First-principles data

At the r²SCAN level, Hg(OH)F (space group #19) shows an isochoric heat capacity (50 K) of 24.0 J/(mol K), an isochoric heat capacity (100 K) of 41.6 J/(mol K), an isochoric heat capacity (200 K) of 59.6 J/(mol K), an isochoric heat capacity (298 K) of 68.4 J/(mol K), an isochoric heat capacity (600 K) of 82.0 J/(mol K) and an isochoric heat capacity (1000 K) of 89.6 J/(mol K).
According to r²SCAN, NaAgO (space group I4/mmm) has an isochoric heat capacity (50 K) of 19.5 J/(mol K), an isochoric heat capacity (100 K) of 37.8 J/(mol K), an isochoric heat capacity (200 K) of 57.3 J/(mol K), an isochoric heat capacity (298 K) of 65.1 J/(mol K), an isochoric heat capacity (600 K) of 72.0 J/(mol K) and an isochoric heat capacity (1000 K) of 73.8 J/(mol K).
According to r²SCAN, rock-salt AgBr (space group #225) has an isochoric heat capacity (50 K) of 34.0 J/(mol K), an isochoric heat capacity (100 K) of 44.8 J/(mol K), an isochoric heat capacity (200 K) of 48.6 J/(mol K), an isochoric heat capacity (298 K) of 49.2 J/(mol K), an isochoric heat capacity (600 K) of 49.8 J/(mol K) and an isochoric heat capacity (1000 K) of 49.8 J/(mol K). Experimentally, it has a heat capacity of 52.4 J/(mol K) (298.15 K, evaluated compilation).
According to r²SCAN, Ga₂P₃O₉F₃ (space group #176) has an isochoric heat capacity (50 K) of 48 J/(mol K), an isochoric heat capacity (100 K) of 119 J/(mol K), an isochoric heat capacity (200 K) of 216 J/(mol K), an isochoric heat capacity (298 K) of 277 J/(mol K), an isochoric heat capacity (600 K) of 364 J/(mol K) and an isochoric heat capacity (1000 K) of 400 J/(mol K).
At the r2SCAN+rVV10 level, YO(NO3) (space group Pcca) shows an isochoric heat capacity (50 K) of 16.8 J/(mol K), an isochoric heat capacity (100 K) of 46.8 J/(mol K), an isochoric heat capacity (200 K) of 79.2 J/(mol K), an isochoric heat capacity (298 K) of 98.4 J/(mol K), an isochoric heat capacity (600 K) of 127.2 J/(mol K) and an isochoric heat capacity (1000 K) of 139.8 J/(mol K).
According to r²SCAN, Sr₃La(CN₂)₂F₅ (space group #8) has an isochoric heat capacity (50 K) of 61 J/(mol K), an isochoric heat capacity (100 K) of 159 J/(mol K), an isochoric heat capacity (200 K) of 258 J/(mol K), an isochoric heat capacity (298 K) of 296 J/(mol K), an isochoric heat capacity (600 K) of 338 J/(mol K) and an isochoric heat capacity (1000 K) of 357 J/(mol K).
According to r²SCAN, TlNdMo₂O₈ (space group #126) has an isochoric heat capacity (50 K) of 66 J/(mol K), an isochoric heat capacity (100 K) of 127 J/(mol K), an isochoric heat capacity (200 K) of 196 J/(mol K), an isochoric heat capacity (298 K) of 230 J/(mol K), an isochoric heat capacity (600 K) of 275 J/(mol K) and an isochoric heat capacity (1000 K) of 289 J/(mol K).
According to r²SCAN, ZnGeTeO₆ (space group #149) has an isochoric heat capacity (50 K) of 21.6 J/(mol K), an isochoric heat capacity (100 K) of 57.6 J/(mol K), an isochoric heat capacity (200 K) of 120.6 J/(mol K), an isochoric heat capacity (298 K) of 160.2 J/(mol K), an isochoric heat capacity (600 K) of 204.3 J/(mol K) and an isochoric heat capacity (1000 K) of 216.9 J/(mol K).
According to r2SCAN+U, TiV₃O₉ (space group #9) has an isochoric heat capacity (50 K) of 43 J/(mol K), an isochoric heat capacity (100 K) of 105 J/(mol K), an isochoric heat capacity (200 K) of 191 J/(mol K), an isochoric heat capacity (298 K) of 238 J/(mol K), an isochoric heat capacity (600 K) of 294 J/(mol K) and an isochoric heat capacity (1000 K) of 312 J/(mol K).
According to r2SCAN+U, Cu₂FeAsO₆ (space group #1) has an isochoric heat capacity (50 K) of 20 J/(mol K), an isochoric heat capacity (100 K) of 70 J/(mol K), an isochoric heat capacity (200 K) of 149 J/(mol K), an isochoric heat capacity (298 K) of 191 J/(mol K), an isochoric heat capacity (600 K) of 232 J/(mol K) and an isochoric heat capacity (1000 K) of 243 J/(mol K).
At the r²SCAN level, La₄Cu₄O₄SeS₃ (space group #99) shows an isochoric heat capacity (50 K) of 120 J/(mol K), an isochoric heat capacity (100 K) of 229 J/(mol K), an isochoric heat capacity (200 K) of 326 J/(mol K), an isochoric heat capacity (298 K) of 360 J/(mol K), an isochoric heat capacity (600 K) of 389 J/(mol K) and an isochoric heat capacity (1000 K) of 395 J/(mol K).
At the r2SCAN+rVV10 level, CaMgTe₂ (space group #166) shows an isochoric heat capacity (50 K) of 41.2 J/(mol K), an isochoric heat capacity (100 K) of 74.4 J/(mol K), an isochoric heat capacity (200 K) of 92.0 J/(mol K), an isochoric heat capacity (298 K) of 96.0 J/(mol K), an isochoric heat capacity (600 K) of 98.8 J/(mol K) and an isochoric heat capacity (1000 K) of 99.6 J/(mol K).
According to r2SCAN+rVV10, BiTaF₈ (space group #11) has an isochoric heat capacity (50 K) of 61 J/(mol K), an isochoric heat capacity (100 K) of 119 J/(mol K), an isochoric heat capacity (200 K) of 181 J/(mol K), an isochoric heat capacity (298 K) of 210 J/(mol K), an isochoric heat capacity (600 K) of 237 J/(mol K) and an isochoric heat capacity (1000 K) of 245 J/(mol K).
According to r2SCAN+rVV10, RbNaPb2As2 (space group P3m1) has an isochoric heat capacity (50 K) of 78.6 J/(mol K), an isochoric heat capacity (100 K) of 120.6 J/(mol K), an isochoric heat capacity (200 K) of 141.0 J/(mol K), an isochoric heat capacity (298 K) of 145.8 J/(mol K), an isochoric heat capacity (600 K) of 148.8 J/(mol K) and an isochoric heat capacity (1000 K) of 149.4 J/(mol K).
According to r²SCAN, YPd₂B₂C (space group #139) has an isochoric heat capacity (50 K) of 28.8 J/(mol K), an isochoric heat capacity (100 K) of 63.0 J/(mol K), an isochoric heat capacity (200 K) of 102.6 J/(mol K), an isochoric heat capacity (298 K) of 119.4 J/(mol K), an isochoric heat capacity (600 K) of 138.0 J/(mol K) and an isochoric heat capacity (1000 K) of 144.6 J/(mol K).
At the r2SCAN+rVV10 level, Y₂Ti₂O₅Te₂ (space group #139) shows an isochoric heat capacity (50 K) of 51 J/(mol K), an isochoric heat capacity (100 K) of 118 J/(mol K), an isochoric heat capacity (200 K) of 195 J/(mol K), an isochoric heat capacity (298 K) of 230 J/(mol K), an isochoric heat capacity (600 K) of 261 J/(mol K) and an isochoric heat capacity (1000 K) of 270 J/(mol K).
According to r²SCAN, CuVO₃F (space group #2) has an isochoric heat capacity (50 K) of 14.4 J/(mol K), an isochoric heat capacity (100 K) of 45.6 J/(mol K), an isochoric heat capacity (200 K) of 90.0 J/(mol K), an isochoric heat capacity (298 K) of 113.4 J/(mol K), an isochoric heat capacity (600 K) of 137.4 J/(mol K) and an isochoric heat capacity (1000 K) of 145.2 J/(mol K).
At the r2SCAN+rVV10 level, RhF₄ (space group #14) shows an isochoric heat capacity (50 K) of 18.5 J/(mol K), an isochoric heat capacity (100 K) of 46.5 J/(mol K), an isochoric heat capacity (200 K) of 81.0 J/(mol K), an isochoric heat capacity (298 K) of 99.0 J/(mol K), an isochoric heat capacity (600 K) of 117.0 J/(mol K) and an isochoric heat capacity (1000 K) of 121.5 J/(mol K).
At the r2SCAN+rVV10 level, Bi10Te3 (space group R-3m) shows an isochoric heat capacity (50 K) of 218 J/(mol K), an isochoric heat capacity (100 K) of 290 J/(mol K), an isochoric heat capacity (200 K) of 315 J/(mol K), an isochoric heat capacity (298 K) of 320 J/(mol K), an isochoric heat capacity (600 K) of 324 J/(mol K) and an isochoric heat capacity (1000 K) of 324 J/(mol K).
According to r²SCAN, SrLa₂HfO₆ (space group #146) has an isochoric heat capacity (50 K) of 45 J/(mol K), an isochoric heat capacity (100 K) of 104 J/(mol K), an isochoric heat capacity (200 K) of 177 J/(mol K), an isochoric heat capacity (298 K) of 209 J/(mol K), an isochoric heat capacity (600 K) of 238 J/(mol K) and an isochoric heat capacity (1000 K) of 245 J/(mol K).
According to r2SCAN+U, Sc₃MoO₆ (space group #148) has an isochoric heat capacity (50 K) of 14 J/(mol K), an isochoric heat capacity (100 K) of 60 J/(mol K), an isochoric heat capacity (200 K) of 146 J/(mol K), an isochoric heat capacity (298 K) of 190 J/(mol K), an isochoric heat capacity (600 K) of 232 J/(mol K) and an isochoric heat capacity (1000 K) of 243 J/(mol K).
At the r2SCAN+rVV10 level, Ba₂SrS₃ (space group #164) shows an isochoric heat capacity (50 K) of 53.4 J/(mol K), an isochoric heat capacity (100 K) of 105.6 J/(mol K), an isochoric heat capacity (200 K) of 135.6 J/(mol K), an isochoric heat capacity (298 K) of 142.8 J/(mol K), an isochoric heat capacity (600 K) of 148.2 J/(mol K) and an isochoric heat capacity (1000 K) of 148.8 J/(mol K).
According to r2SCAN+rVV10, Ag₂CdI₄ (space group #121) has an isochoric heat capacity (50 K) of 112.7 J/(mol K), an isochoric heat capacity (100 K) of 152.6 J/(mol K), an isochoric heat capacity (200 K) of 168.7 J/(mol K), an isochoric heat capacity (298 K) of 171.5 J/(mol K), an isochoric heat capacity (600 K) of 173.6 J/(mol K) and an isochoric heat capacity (1000 K) of 174.3 J/(mol K).
At the r²SCAN level, β-Mg₃As₂ shows an isochoric heat capacity (50 K) of 30.5 J/(mol K), an isochoric heat capacity (100 K) of 72.5 J/(mol K), an isochoric heat capacity (200 K) of 105.5 J/(mol K), an isochoric heat capacity (298 K) of 115.5 J/(mol K), an isochoric heat capacity (600 K) of 122.5 J/(mol K) and an isochoric heat capacity (1000 K) of 124.0 J/(mol K).
According to r²SCAN, Sr₆CdSn(BO₃)₆ (space group #148) has an isochoric heat capacity (50 K) of 106 J/(mol K), an isochoric heat capacity (100 K) of 266 J/(mol K), an isochoric heat capacity (200 K) of 445 J/(mol K), an isochoric heat capacity (298 K) of 544 J/(mol K), an isochoric heat capacity (600 K) of 691 J/(mol K) and an isochoric heat capacity (1000 K) of 752 J/(mol K).
At the r²SCAN level, Ba₂Zn(BO₃)₂ (space group #166) shows an isochoric heat capacity (50 K) of 44 J/(mol K), an isochoric heat capacity (100 K) of 102 J/(mol K), an isochoric heat capacity (200 K) of 161 J/(mol K), an isochoric heat capacity (298 K) of 194 J/(mol K), an isochoric heat capacity (600 K) of 241 J/(mol K) and an isochoric heat capacity (1000 K) of 261 J/(mol K).
At the r²SCAN level, HfIr₃ (space group #221) shows an isochoric heat capacity (50 K) of 32.4 J/(mol K), an isochoric heat capacity (100 K) of 72.0 J/(mol K), an isochoric heat capacity (200 K) of 91.6 J/(mol K), an isochoric heat capacity (298 K) of 96.0 J/(mol K), an isochoric heat capacity (600 K) of 98.8 J/(mol K) and an isochoric heat capacity (1000 K) of 99.6 J/(mol K).
At the r²SCAN level, Ti₈ON₇ (space group #225) shows an isochoric heat capacity (50 K) of 14 J/(mol K), an isochoric heat capacity (100 K) of 88 J/(mol K), an isochoric heat capacity (200 K) of 221 J/(mol K), an isochoric heat capacity (298 K) of 294 J/(mol K), an isochoric heat capacity (600 K) of 368 J/(mol K) and an isochoric heat capacity (1000 K) of 387 J/(mol K).
At the r²SCAN level, LiRhS₂ (space group #164) shows an isochoric heat capacity (50 K) of 10.8 J/(mol K), an isochoric heat capacity (100 K) of 40.8 J/(mol K), an isochoric heat capacity (200 K) of 76.0 J/(mol K), an isochoric heat capacity (298 K) of 88.0 J/(mol K), an isochoric heat capacity (600 K) of 96.8 J/(mol K) and an isochoric heat capacity (1000 K) of 98.8 J/(mol K).
According to r2SCAN+rVV10, Gd₆NiTe₂ (space group #189) has an isochoric heat capacity (50 K) of 126.0 J/(mol K), an isochoric heat capacity (100 K) of 190.8 J/(mol K), an isochoric heat capacity (200 K) of 215.1 J/(mol K), an isochoric heat capacity (298 K) of 220.5 J/(mol K), an isochoric heat capacity (600 K) of 223.2 J/(mol K) and an isochoric heat capacity (1000 K) of 224.1 J/(mol K).
According to r²SCAN, YCu₇O₁₂ (space group #204) has an isochoric heat capacity (50 K) of 34 J/(mol K), an isochoric heat capacity (100 K) of 132 J/(mol K), an isochoric heat capacity (200 K) of 290 J/(mol K), an isochoric heat capacity (298 K) of 376 J/(mol K), an isochoric heat capacity (600 K) of 462 J/(mol K) and an isochoric heat capacity (1000 K) of 484 J/(mol K).
At the r2SCAN+U level, V3Si2O8 (space group Pc) shows an isochoric heat capacity (50 K) of 13 J/(mol K), an isochoric heat capacity (100 K) of 60 J/(mol K), an isochoric heat capacity (200 K) of 156 J/(mol K), an isochoric heat capacity (298 K) of 216 J/(mol K), an isochoric heat capacity (600 K) of 287 J/(mol K) and an isochoric heat capacity (1000 K) of 309 J/(mol K).